Computed values

When SnHg4S4Te [R3m] is calculated with r²SCAN+rVV10, the volume per atom is 22.7 Å^3/atom. When PdSrLiF6 [C2] is calculated with DFT-r2SCAN, the magnetic moment per atom is 0.11 μB per atom. We ran r²SCAN+rVV10 on In3AgP2Te2 [P-4m2] and found that its shear modulus is 20 GPa and its modulus of elasticity is 54 GPa. When BiNiPt6 [P4/mmm] is calculated with OFR2, the volume per atom is 15.8 Å^3/atom. We ran r²SCAN+rVV10 on Au3MgSr2Sb4 [P-4m2] and found that its electric field gradient V_zz at Sr is 1.79 ×10²¹ V/m², its η of the EFG at Sr is 0.13, its magnitude of the Sr quadrupole coupling constant is 13.2 MHz, its maximum strontium nuclear quadrupole resonance (NQR) frequency is 2.19 MHz, its electric field gradient V_zz at Mg is -0.70 ×10²¹ V/m² and its η of the EFG at Mg is 0.00. We ran DFT-r2SCAN on glassy iron-cobalt-boron (56 at.% Fe, 27 at.% Co and 17 at.% B) (remark: a learned potential made the glass) and found that its material density is 7.693 g/cc, its ⟨CN⟩ is 12.27, its mean nearest-neighbour bond distance is 2.476 angstrom and its formation energy relative to the pure elements is 0.027 eV atom⁻¹. When the 193Ir Mössbauer spectrum of PtIrRh2La8 [P2/m] is calculated with DFT-r2SCAN, the isomer shift (IS) at the Ir site relative to Ir metal is 3.75 mm/s. When MgAl2O4(100) [Fd-3m]/ZnGeAs2(100) [I-42d] is calculated with r²SCAN+rVV10 with HSE06 band edges, the hole barrier from MgAl2O4 into ZnGeAs2 is -4.11 eV and the electron barrier from ZnGeAs2 into MgAl2O4 is 2.14 eV. When BaO(100) [Fm-3m]/CaMg2Sb2(0001) [P-3m1] is calculated with r²SCAN+rVV10 with HSE06 band edges, the hole barrier from BaO into CaMg2Sb2 is -2.66 eV and the electron barrier from CaMg2Sb2 into BaO is -0.612 eV. When the (100) surface of plattnerite (lead(IV) oxide) (12.5 Å film) is calculated with DFT-HSE06, the surface ionisation energy is 8.49 eV. We ran DFT-PBEsol on the (101) surface of NiZr4P [P4/mcc] (8.1 Å film) and found that its surface energy per unit area is 1.91 J m-2. When Zn11ScGe [C2/m] is calculated with DFT-r2SCAN, the plasma frequency is 5.25 eV, the square root of the mean-square Fermi velocity is 7.87 ×10⁵ m/s, the resistivity–mean free path product (ρλ) is 15.1 ×10⁻¹⁶ Ω m², the lowest plasma frequency ω_p is 4.62 eV, the largest principal plasma frequency is 6.11 eV and the ρ × λ (best axis) is 11.9 ×10⁻¹⁶ Ω m². When Al on Si's site in stannite Cu2ZnSiTe4 [I-42m] (in the growth that favours it most) is calculated with r²SCAN+rVV10 with HSE06 band edges, the formation energy with the Fermi level at midgap is -0.05 eV. We ran DD-r²SCANH on Be_Mg in NiAs-type magnesium telluride [P63/mmc] (5.56% Be) and found that its calculated widest band gap in the vicinity of the Fermi level is 1.880 eV and its calculated energy separation between the highest filled and lowest empty states is 1.880 eV. Experiment gives undoped MgTe (F-43m) a band gap of 3.6 eV. When Ni2AgIO6 [R3] (+1% biaxial strain in the (0001) plane) is calculated with GAM (remark: not the ground state), the magnetic moment per atom is 0.40 μB per atom. We ran DFT-r2SCAN on Zn6PtNi [Fmmm] and found that its color coordinate L* is 85, its CIE a* is 0.00, its b* value is 5 and its colour coordinate C* (CIELAB) is 5. We ran DFT-r2SCAN on Ti3ZrBa4O12 [I4mm] and found that its volume per atom is 13.4 Å^3/atom. We ran r²SCAN with HSE06 band edges on Mg/InAs(110) (remark: this method failed a lab check: a barrier's change between two contacts on one III–V crystal; this method failed a lab check: a barrier's change between two nitrides or other such compounds on Si or Ge) and found that its n-type Schottky barrier height is -0.692 eV and its p-type Schottky barrier height is 0.941 eV. When C12H13N3S [P-1] is calculated with r²SCAN+rVV10, the electron effective mass is 6.40 m_0. We ran r²SCAN+U on BaCr2Nb2O11 [C2] and found that its number of electrons in occupied 2p states per O atom is 4.8 and its DOS-weighted average of E − E_VBM over occupied O 2p states is -3.96 eV. We ran DFT-r2SCAN on Ni7Th2 [R-3m] and found that its bulk modulus B_0 is 158 GPa. We ran DFT-r2SCAN on Tl2SrNb6Cl18 [R-3] and found that its convex hull distance ΔE_hull is 0.0 meV/atom, its cohesive energy is 4.18 eV atom⁻¹, its D_calc is 4.21 g/cc and its SOC-corrected formation energy is -1.653 eV atom⁻¹. We ran HSE06+D3 on C6H6IP [P21/m] and found that its calculated minimum direct energy gap is 3.886 eV. We ran r²SCAN+U on CrScTeO6 [P-31c] (at 300 K) and found that its frequency at which the normalised accumulated lattice thermal conductivity reaches 50% is 82 cm⁻¹ and its frequency at which the normalised accumulated lattice thermal conductivity reaches 90% is 206 cm⁻¹. We ran DFT-r2SCAN on Sr2CaNpO6 [P21/c] and found that its K/μ is 2.10, its longitudinal speed of sound is 5.47 km/s, its transverse elastic wave velocity v_t is 2.95 km/s, its mean acoustic wave velocity is 3.30 km/s, its Debye temp. is 397 K and its minimal lattice thermal conductivity (k_min) is 1.0 W/m-K. When InGaO3(0001) [P63/mmc] on ScCl3(0001) [R-3] is calculated with r²SCAN+rVV10, the ideal work of separation is 0.18 J m-2, the closest atomic contact across the interface is 3.15 angstrom and the interfacial dipole is 0.10 eV. When CuBO2 [I-42d] (at 300 K) is calculated with DFT-r2SCAN, the lattice contribution to the thermal conductivity parallel to a is 5.0 W/m-K, the phonon thermal conductivity along b is 5.0 W/m-K and the LTC along the c-axis is 5.6 W/m-K. When Cd3CuO4 [P-4m2] (start: HSE06) is calculated with G₀W₀@HSE06, the G₀W₀(HSE06) fundamental gap is 1.27 eV, the G0W0/HSE06 lowest spin-allowed direct bandgap is 1.83 eV, the splitting between majority- and minority-spin conduction band edges in HSE06-based G0W0 is 0.00 eV and the VBM spin splitting (G0W0, HSE06 starting point) is 0.00 eV. We ran EV93 on In2BaO4 [I41/amd] (remark: doubtful) and found that its m_h* (harmonic average over directions) is 4.858 m_0. We ran DFT-r2SCAN on YMgPdAu [F-43m] and found that its reflectivity for light of wavelength 450 nm is 33 %, its reflectivity for light of wavelength 550 nm is 62 %, its reflectivity for light of wavelength 633 nm is 81 % and its reflectivity for light of wavelength 650 nm is 82 %. When GaPrBa2Se5 [Cmc21] is calculated with r²SCAN+rVV10, the volume per atom is 30.0 Å^3/atom. We ran r²SCAN + spin-orbit coupling on C26H16N2S2 [P-1] and found that its valence-band spin splitting Δ_v is 0.00 meV, its VB spin-splitting coefficient α is 0.00 eV Å, its spin splitting Δ_CB is 0.00 meV and its SOC-induced spin-splitting parameter α (conduction band) is 0.00 eV Å.